DFT results

Pt5Ge (C2/m) was studied in r2SCAN meta-GGA, where its energy of formation equals -0.11 eV per atom.

GaCl3 (C2/m) was studied in HSEsol, where its energy of formation equals -1.24 eV per atom. Experiment gives it a formation enthalpy of -525 kJ/mol (298 K, thermochemical tables).

Within r2SCAN meta-GGA, orthorhombic Sc3AlSi2(103) (Cmcm) is found to have a surface energy of 1.37 J/m².

rhombohedral BiAsTeSe2 (R3m) was studied in r2SCAN+rVV10, where its energy above hull equals 10 meV/atom, its cohesive energy equals 2.94 eV/atom, its density equals 6.81 g/cm³ and its formation energy with spin-orbit coupling equals -0.182 eV/atom.

rhombohedral Pb2Si3 (R-3m) (using the Sn2Si3 cell parameters) was studied in BEEF-vdW, where its density of states within about 0.2 eV of the Fermi level equals 0.081 states/eV per atom.

Within r2SCAN meta-GGA, tetragonal PrCo4B4 (P42/n) is found to have a density of 7.41 g/cm³.

hexagonal SrSn3O4 (P-62c) was studied in r2SCAN meta-GGA, where its energy of formation equals -1.83 eV per atom.

LaCo2Ag (P4/mmm) was studied in DFT (PBEsol), where its volume equals 16.3 Å³ per atom.